In experiments on CoP2 (P21/c), the band gap is 0.34 eV (powder, temperature dependence of resistivity). CoP$_2$ (P2$_1$/c, no. 14) was studied in BEEF-vdW, where its computed energy band gap equals 0.4 eV.

Within rVV10, C$_{16}$H$_{11}$ClO (P1, no. 1) (-0.5% equibiaxial strain in (001)) is found to have a computed energy band gap of 2.1 eV.

Within HSE, C$_{13}$H$_{18}$N$_2$O$_7$ (P1, no. 1) is found to have a computed energy band gap of 4.9 eV.

Within r²SCAN, Ca$_5$LaTl$_6$ (Cmmm, no. 65) is found to have a computed energy band gap of 0.0 eV.